{"formula": "GeO2", "sg": "I41/amd", "xc": "PET-OMAD-S (machine-learned potential)", "lowest optical phonon at the zone centre (negative if imaginary) [cm⁻¹]": 191.8, "mean linear thermal expansion coefficient at 300 K [10⁻⁶/K]": 4.975, "mean Grüneisen parameter at 300 K": 0.937, "heat capacity at constant pressure at 300 K [J/(mol K)]": 53.25, "entropy at 298.15 K [J/(mol K)]": 47.58, "experiment": "GeO2 (amorphous): linear thermal expansion coefficient 6.93 10⁻⁶/K, Grüneisen parameter 0.2 (293 K); GeO2 (crII, P42/mnm): standard entropy 39.71 J/(mol K) (298.15 K); GeO2 (hexagonal, P3121): heat capacity 52.1 J/(mol K)"}
{"formula": "C3Si2", "sg": "C2/m", "xc": "PBEsol", "lowest optical phonon at the zone centre (negative if imaginary) [cm⁻¹]": 200.4, "mean linear thermal expansion coefficient at 300 K [10⁻⁶/K]": 3.602, "mean Grüneisen parameter at 300 K": 0.936, "heat capacity at constant pressure at 300 K [J/(mol K)]": 72.10, "entropy at 298.15 K [J/(mol K)]": 50.30}
{"formula": "TiSi4C5", "sg": "I-4", "xc": "PET-OMAD-S (machine-learned potential)", "lowest optical phonon at the zone centre (negative if imaginary) [cm⁻¹]": 276.2, "mean linear thermal expansion coefficient at 300 K [10⁻⁶/K]": 2.336, "mean Grüneisen parameter at 300 K": 0.614, "heat capacity at constant pressure at 300 K [J/(mol K)]": 149.6, "entropy at 298.15 K [J/(mol K)]": 104.7}
{"formula": "BaO", "sg": "P63/mmc", "xc": "PET-OMAD-S (machine-learned potential)", "lowest optical phonon at the zone centre (negative if imaginary) [cm⁻¹]": 73.03, "mean linear thermal expansion coefficient at 300 K [10⁻⁶/K]": 10.27, "thermal expansion coefficient across the c axis at 300 K [10⁻⁶/K]": 6.610, "thermal expansion coefficient along the c axis at 300 K [10⁻⁶/K]": 17.59, "mean Grüneisen parameter at 300 K": 1.158, "heat capacity at constant pressure at 300 K [J/(mol K)]": 46.82, "experiment": "BaO (B1, Fm-3m): linear thermal expansion coefficient 17.8 10⁻⁶/K (293 to 1148 K); BaO (Fm-3m): linear thermal expansion coefficient 17.8 10⁻⁶/K (mean), heat capacity 47.8 J/(mol K) (298 K); BaO (NaCl type, Fm-3m): linear thermal expansion coefficient 12.8 10⁻⁶/K (mean coefficient on heating, labelled alpha-1000); BaO (rock salt, Fm-3m): Grüneisen parameter 1.555 (280 K)"}
{"formula": "GaAl5N6", "sg": "P31m", "xc": "PBEsol", "lowest optical phonon at the zone centre (negative if imaginary) [cm⁻¹]": 202.3, "mean electronic relative permittivity": 4.744, "mean linear thermal expansion coefficient at 300 K [10⁻⁶/K]": 3.206, "mean Grüneisen parameter at 300 K": 0.783, "heat capacity at constant pressure at 300 K [J/(mol K)]": 188.6, "entropy at 298.15 K [J/(mol K)]": 133.7}
{"formula": "Ba2CaS3", "sg": "P-3m1", "xc": "r2SCAN", "lowest optical phonon at the zone centre (negative if imaginary) [cm⁻¹]": 67.62, "mean linear thermal expansion coefficient at 300 K [10⁻⁶/K]": 13.07, "thermal expansion coefficient across the c axis at 300 K [10⁻⁶/K]": 13.44, "thermal expansion coefficient along the c axis at 300 K [10⁻⁶/K]": 12.32, "mean Grüneisen parameter at 300 K": 1.436, "heat capacity at constant pressure at 300 K [J/(mol K)]": 144.96}
{"formula": "YSbO4", "sg": "Cmmm", "xc": "PBEsol", "lowest optical phonon at the zone centre (negative if imaginary) [cm⁻¹]": 98.45, "mean linear thermal expansion coefficient at 300 K [10⁻⁶/K]": 2.735, "mean Grüneisen parameter at 300 K": 0.556, "heat capacity at constant pressure at 300 K [J/(mol K)]": 115.68, "entropy at 298.15 K [J/(mol K)]": 118.08}
{"formula": "GaAl3Sb4", "sg": "Cm", "xc": "PET-OMAD-S (machine-learned potential)", "lowest optical phonon at the zone centre (negative if imaginary) [cm⁻¹]": 45.16, "mean linear thermal expansion coefficient at 300 K [10⁻⁶/K]": 3.237, "mean Grüneisen parameter at 300 K": 0.371, "heat capacity at constant pressure at 300 K [J/(mol K)]": 184.64, "entropy at 298.15 K [J/(mol K)]": 281.92}
{"formula": "AlCuNbRu", "sg": "F-43m", "xc": "r2SCAN", "lowest optical phonon at the zone centre (negative if imaginary) [cm⁻¹]": 126.9, "mean linear thermal expansion coefficient at 300 K [10⁻⁶/K]": 8.970, "mean Grüneisen parameter at 300 K": 1.988, "heat capacity at constant pressure at 300 K [J/(mol K)]": 96.28, "entropy at 298.15 K [J/(mol K)]": 129.76}
{"formula": "AlAs4BGa2", "sg": "P-42m", "xc": "PBEsol", "lowest optical phonon at the zone centre (negative if imaginary) [cm⁻¹]": 79.02, "mean linear thermal expansion coefficient at 300 K [10⁻⁶/K]": 5.240, "mean Grüneisen parameter at 300 K": 0.716, "heat capacity at constant pressure at 300 K [J/(mol K)]": 175.76, "entropy at 298.15 K [J/(mol K)]": 223.52}
{"formula": "In2N5Sc2Y", "sg": "C2/m", "xc": "PET-OMAD-S (machine-learned potential)", "lowest optical phonon at the zone centre (negative if imaginary) [cm⁻¹]": 117.5, "mean linear thermal expansion coefficient at 300 K [10⁻⁶/K]": 9.919, "mean Grüneisen parameter at 300 K": 1.937, "heat capacity at constant pressure at 300 K [J/(mol K)]": 206.8, "entropy at 298.15 K [J/(mol K)]": 208.3}
{"formula": "HNZr", "sg": "F-43m", "xc": "r2SCAN", "lowest optical phonon at the zone centre (negative if imaginary) [cm⁻¹]": 350.4, "mean linear thermal expansion coefficient at 300 K [10⁻⁶/K]": 6.584, "mean Grüneisen parameter at 300 K": 1.786, "heat capacity at constant pressure at 300 K [J/(mol K)]": 42.96, "entropy at 298.15 K [J/(mol K)]": 40.26}
{"formula": "Mo3Bi", "sg": "Pm-3n", "xc": "r2SCAN", "lowest optical phonon at the zone centre (negative if imaginary) [cm⁻¹]": 67.56, "mean linear thermal expansion coefficient at 300 K [10⁻⁶/K]": 8.417, "mean Grüneisen parameter at 300 K": 2.296, "heat capacity at constant pressure at 300 K [J/(mol K)]": 98.68, "entropy at 298.15 K [J/(mol K)]": 141.24}
{"formula": "Hf2O8SiSn", "sg": "C2/m", "xc": "PBEsol", "lowest optical phonon at the zone centre (negative if imaginary) [cm⁻¹]": 67.65, "mean electronic relative permittivity": 4.478, "mean linear thermal expansion coefficient at 300 K [10⁻⁶/K]": 4.278, "mean Grüneisen parameter at 300 K": 1.022, "heat capacity at constant pressure at 300 K [J/(mol K)]": 220.3, "entropy at 298.15 K [J/(mol K)]": 205.4}
{"formula": "Ag2As2BaSr", "sg": "P-3m1", "xc": "r2SCAN", "lowest optical phonon at the zone centre (negative if imaginary) [cm⁻¹]": 65.93, "mean linear thermal expansion coefficient at 300 K [10⁻⁶/K]": 14.99, "thermal expansion coefficient across the c axis at 300 K [10⁻⁶/K]": 14.31, "thermal expansion coefficient along the c axis at 300 K [10⁻⁶/K]": 16.35, "mean Grüneisen parameter at 300 K": 1.486, "heat capacity at constant pressure at 300 K [J/(mol K)]": 148.80}
{"formula": "HgMgS4Sn2", "sg": "P2/m", "xc": "PBEsol", "lowest optical phonon at the zone centre (negative if imaginary) [cm⁻¹]": 50.11, "mean linear thermal expansion coefficient at 300 K [10⁻⁶/K]": 23.79, "mean Grüneisen parameter at 300 K": 2.614, "heat capacity at constant pressure at 300 K [J/(mol K)]": 203.28, "entropy at 298.15 K [J/(mol K)]": 319.60}
{"formula": "AgSeTl", "sg": "Pnma", "xc": "PBEsol", "lowest optical phonon at the zone centre (negative if imaginary) [cm⁻¹]": 21.54, "mean linear thermal expansion coefficient at 300 K [10⁻⁶/K]": 25.20, "mean Grüneisen parameter at 300 K": 2.290, "heat capacity at constant pressure at 300 K [J/(mol K)]": 77.52, "entropy at 298.15 K [J/(mol K)]": 161.37, "experiment": "standard entropy 173.9 J/(mol K) (298 K, EMF)"}
{"formula": "beta-SiZr", "sg": "Cmcm", "xc": "r2SCAN", "lowest optical phonon at the zone centre (negative if imaginary) [cm⁻¹]": 159.9, "mean linear thermal expansion coefficient at 300 K [10⁻⁶/K]": 7.393, "mean Grüneisen parameter at 300 K": 1.587, "heat capacity at constant pressure at 300 K [J/(mol K)]": 44.54, "entropy at 298.15 K [J/(mol K)]": 47.64, "experiment": "SiZr (phase not stated): linear thermal expansion coefficient 8.3 10⁻⁶/K"}
{"formula": "AlO4W", "sg": "C2/m", "xc": "PBEsol", "lowest optical phonon at the zone centre (negative if imaginary) [cm⁻¹]": 155.7, "mean linear thermal expansion coefficient at 300 K [10⁻⁶/K]": 3.672, "mean Grüneisen parameter at 300 K": 0.975, "heat capacity at constant pressure at 300 K [J/(mol K)]": 103.80, "entropy at 298.15 K [J/(mol K)]": 83.10}
{"formula": "MgCdTe2", "sg": "I-42d", "xc": "PET-OMAD-S (machine-learned potential)", "lowest optical phonon at the zone centre (negative if imaginary) [cm⁻¹]": 36.62, "mean linear thermal expansion coefficient at 300 K [10⁻⁶/K]": 9.066, "mean Grüneisen parameter at 300 K": 0.869, "heat capacity at constant pressure at 300 K [J/(mol K)]": 96.40, "entropy at 298.15 K [J/(mol K)]": 176.12}
{"formula": "BaAs", "sg": "C2/m", "xc": "PBEsol", "lowest optical phonon at the zone centre (negative if imaginary) [cm⁻¹]": 66.26, "mean linear thermal expansion coefficient at 300 K [10⁻⁶/K]": 17.19, "mean Grüneisen parameter at 300 K": 1.488, "heat capacity at constant pressure at 300 K [J/(mol K)]": 50.06, "entropy at 298.15 K [J/(mol K)]": 90.92}
{"formula": "delta′-NNb", "sg": "P63/mmc", "xc": "r2SCAN", "lowest optical phonon at the zone centre (negative if imaginary) [cm⁻¹]": 174.1, "mean linear thermal expansion coefficient at 300 K [10⁻⁶/K]": 4.783, "thermal expansion coefficient across the c axis at 300 K [10⁻⁶/K]": 5.989, "thermal expansion coefficient along the c axis at 300 K [10⁻⁶/K]": 2.371, "mean Grüneisen parameter at 300 K": 1.659, "heat capacity at constant pressure at 300 K [J/(mol K)]": 37.38, "experiment": "NNb (cubic, Fm-3m): linear thermal expansion coefficient 10.1 10⁻⁶/K (293 to 1273 K); NNb (fcc, Fm-3m): linear thermal expansion coefficient 10.1 10⁻⁶/K; NNb (phase not stated): heat capacity 10.41 cal/(mol K) (293 K)"}
{"formula": "Al2GeZr", "sg": "I4/mmm", "xc": "PET-OMAD-S (machine-learned potential)", "lowest optical phonon at the zone centre (negative if imaginary) [cm⁻¹]": 101.9, "mean linear thermal expansion coefficient at 300 K [10⁻⁶/K]": 16.90, "thermal expansion coefficient across the c axis at 300 K [10⁻⁶/K]": 13.37, "thermal expansion coefficient along the c axis at 300 K [10⁻⁶/K]": 23.95, "mean Grüneisen parameter at 300 K": 2.361, "heat capacity at constant pressure at 300 K [J/(mol K)]": 95.08}
{"formula": "KLiSe", "sg": "P4/nmm", "xc": "PBEsol", "lowest optical phonon at the zone centre (negative if imaginary) [cm⁻¹]": 91.33, "mean linear thermal expansion coefficient at 300 K [10⁻⁶/K]": 27.97, "thermal expansion coefficient across the c axis at 300 K [10⁻⁶/K]": 29.20, "thermal expansion coefficient along the c axis at 300 K [10⁻⁶/K]": 25.50, "mean Grüneisen parameter at 300 K": 1.364, "heat capacity at constant pressure at 300 K [J/(mol K)]": 71.70}
{"formula": "Au2Cu", "sg": "I4/mmm", "xc": "PET-OMAD-S (machine-learned potential)", "lowest optical phonon at the zone centre (negative if imaginary) [cm⁻¹]": 69.86, "mean linear thermal expansion coefficient at 300 K [10⁻⁶/K]": 15.03, "mean Grüneisen parameter at 300 K": 2.641, "heat capacity at constant pressure at 300 K [J/(mol K)]": 75.36, "entropy at 298.15 K [J/(mol K)]": 129.81}
{"formula": "Si6V2W", "sg": "C222", "xc": "PBEsol", "lowest optical phonon at the zone centre (negative if imaginary) [cm⁻¹]": 156.8, "mean linear thermal expansion coefficient at 300 K [10⁻⁶/K]": 7.155, "mean Grüneisen parameter at 300 K": 1.576, "heat capacity at constant pressure at 300 K [J/(mol K)]": 192.87, "entropy at 298.15 K [J/(mol K)]": 178.11}
{"formula": "epsilon-FeSi", "xc": "PBEsol", "lowest optical phonon at the zone centre (negative if imaginary) [cm⁻¹]": 212.1, "mean linear thermal expansion coefficient at 300 K [10⁻⁶/K]": 6.990, "mean Grüneisen parameter at 300 K": 1.579, "heat capacity at constant pressure at 300 K [J/(mol K)]": 41.58, "entropy at 298.15 K [J/(mol K)]": 37.08, "experiment": "linear thermal expansion coefficient 13 10⁻⁶/K (298 K), heat capacity 11.4 cal/(mol K) (298 K), standard entropy 11 cal/(mol K) (298 K)"}
{"formula": "CuNiSn", "sg": "I4/mmm", "xc": "PET-OMAD-S (machine-learned potential)", "lowest optical phonon at the zone centre (negative if imaginary) [cm⁻¹]": 93.15, "mean linear thermal expansion coefficient at 300 K [10⁻⁶/K]": 14.00, "mean Grüneisen parameter at 300 K": 1.980, "heat capacity at constant pressure at 300 K [J/(mol K)]": 73.05, "entropy at 298.15 K [J/(mol K)]": 106.02}
{"formula": "NiSi2Zr", "sg": "P4/nmm", "xc": "r2SCAN", "lowest optical phonon at the zone centre (negative if imaginary) [cm⁻¹]": 147.8, "mean linear thermal expansion coefficient at 300 K [10⁻⁶/K]": 8.983, "mean Grüneisen parameter at 300 K": 1.538, "heat capacity at constant pressure at 300 K [J/(mol K)]": 91.24, "entropy at 298.15 K [J/(mol K)]": 100.40}
{"formula": "Cd3HgTe4", "sg": "P-4m2", "xc": "PBEsol", "lowest optical phonon at the zone centre (negative if imaginary) [cm⁻¹]": 23.93, "mean linear thermal expansion coefficient at 300 K [10⁻⁶/K]": 5.591, "mean Grüneisen parameter at 300 K": 0.592, "heat capacity at constant pressure at 300 K [J/(mol K)]": 195.68, "entropy at 298.15 K [J/(mol K)]": 390.88}
{"formula": "MoP", "sg": "P63/mmc", "xc": "PBEsol", "lowest optical phonon at the zone centre (negative if imaginary) [cm⁻¹]": 176.8, "mean linear thermal expansion coefficient at 300 K [10⁻⁶/K]": 6.390, "thermal expansion coefficient across the c axis at 300 K [10⁻⁶/K]": 6.448, "thermal expansion coefficient along the c axis at 300 K [10⁻⁶/K]": 6.274, "mean Grüneisen parameter at 300 K": 1.745, "heat capacity at constant pressure at 300 K [J/(mol K)]": 43.86}
{"formula": "AlBGa2N4", "sg": "P-42m", "xc": "PBEsol", "lowest optical phonon at the zone centre (negative if imaginary) [cm⁻¹]": 199.7, "mean electronic relative permittivity": 5.501, "mean linear thermal expansion coefficient at 300 K [10⁻⁶/K]": 3.574, "mean Grüneisen parameter at 300 K": 0.904, "heat capacity at constant pressure at 300 K [J/(mol K)]": 124.00, "entropy at 298.15 K [J/(mol K)]": 94.64}